{"formula": "cubic Ag3Cs4F12", "sg": "Im-3, No. 204", "xc": "PBE", "largest atomic moment [μB]": 0.16, "magnetisation [T]": 0.03, "size of the spin polarisation at Fermi level [%]": 99, "lead of parallel spins over the best other order [meV per magnetic atom]": 2}
{"formula": "triclinic NbS2I2", "sg": "P-1, No. 2", "xc": "r2SCAN+rVV10", "formation energy [eV per atom]": -0.78}
{"formula": "rhombohedral BiI3", "case": "two-dimensional crystal, 2 layers thick", "xc": "SevenNet-0+D3(BJ) (machine-learned potential)", "cleavage energy [J/m²]": 0.21}
{"formula": "rhombohedral Au3K3P2", "sg": "R-3m, No. 166", "xc": "r2SCAN, without spin-orbit coupling", "mean electron effective mass [electron masses]": 0.38}
{"formula": "LuSe3", "sg": "Cmcm", "xc": "r2SCAN+rVV10", "least plasma energy over polarisations [eV]": 0.61, "share of sunlight that a flat surface absorbs [%]": 65, "plasmonic quality −ε1/ε2 at 633 nm": 0.00, "reflectance at 633 nm [%]": 27}
{"formula": "cubic TlF", "sg": "Pm-3m, No. 221", "xc": "r2SCAN", "calculated band gap [eV]": 1.72}
{"formula": "orthorhombic ordered Si0.5Ge0.5O2", "sg": "Cmmm, No. 65", "xc": "PBEsol", "lowest optical phonon at the zone centre (negative if imaginary) [cm⁻¹]": 181.5}
{"formula": "monoclinic HgCsSbSe3", "sg": "P21/c, No. 14", "xc": "HSE06", "calculated band gap [eV]": 1.92, "experiment": "HgCsSbSe3 (orthorhombic): band gap 1.65 eV"}
{"formula": "orthorhombic Li2SiAs2", "sg": "Fdd2, No. 43", "xc": "HSE06", "calculated least direct gap [eV]": 2.27}
{"formula": "niobium-doped WS2 containing 30 mol% MoS2, with a dopant concentration of 10^19.5 cm⁻³, after growth in 10^−4 bar of hydrogen at 900 °C and anion share 1 followed by annealing at 550 °C", "xc": "HSE06 defect energies with mass action", "remark": "hydrogen from H2 or its compound with the anion, whichever gives it the lower chemical potential", "log10 of the holes per cm³": 18.37, "supersaturation [eV]": -0.542}
{"formula": "Na2AgBiBr6", "sg": "R3", "xc": "r2SCAN, of the electrons alone, at long wavelengths", "birefringence": 0.040, "refractive index": 2.053}
{"formula": "orthorhombic Co3GeSi2", "sg": "Pmc21, No. 26", "xc": "r2SCAN", "largest atomic moment [μB]": 0.89, "magnetisation [T]": 0.00, "lead of parallel spins over the best other order [meV per magnetic atom]": -38}
{"formula": "TiNbRu4Al2", "sg": "R-3m", "case": "-1% biaxial strain in the (0001) plane", "xc": "PBE", "volume [Å³ per atom]": 14.3}
{"formula": "γ-TiAl", "sg": "P4/mmm", "case": "at 5 GPa", "xc": "PBEsol", "remark": "without LO-TO splitting", "highest zone-center phonon frequency [cm⁻¹]": 333}
{"formula": "δ-TiH2", "xc": "PBE", "volume [Å³ per atom]": 7.2, "experiment": "volume 7.42 Å³/atom (diffraction)"}
{"formula": "U2Rh3Si5", "sg": "Ibam", "xc": "r2SCAN", "density [g/cm³]": 9.27, "energy above competing phases [meV/atom]": -19, "cohesive energy [eV/atom]": 5.90, "states at Fermi level [per eV per atom]": 0.62}